Computed values

crystal; space group; case; lab value; functional; remark; V/N [Å³ per atom]
Mg2Si2Te3; R-3m, no. 166; -; -; optB86b-vdW; -; 26.4
ZrAl2Ga; I4/mmm; -; -; PBEsol; -; 17.2
SnBa4SiS8; Pm, no. 6; -; -; r2SCAN; -; 28.8
Sn6Ge7Pb3; Pm; at 2 GPa; -; PBEsol; -; 29.0
half-Heusler TiPtSn; F-43m; -; volume 19.48 Å³/atom (diffraction); BLYP; -; 21.1
W2As3; C2/m, no. 12; -; -; r2SCAN; -; 17.5
Pd9NiCr2; P4/mmm, no. 123; -; -; r2SCAN; -; 14.5
Ir2CoFe3; P-3m1, no. 164; -; -; r2SCAN; -; 13.0
Au9Ag3Sr; C2/m, no. 12; -; -; r2SCAN; -; 19.3
Au2SiSb; R-3m, no. 166; -; -; r2SCAN; -; 20.2
UPd2Al3; P6/mmm; -; -; PBEsol; not the ground state; 17.1
LuCaSi2; Amm2, no. 38; -; -; r2SCAN+D3(BJ); -; 21.1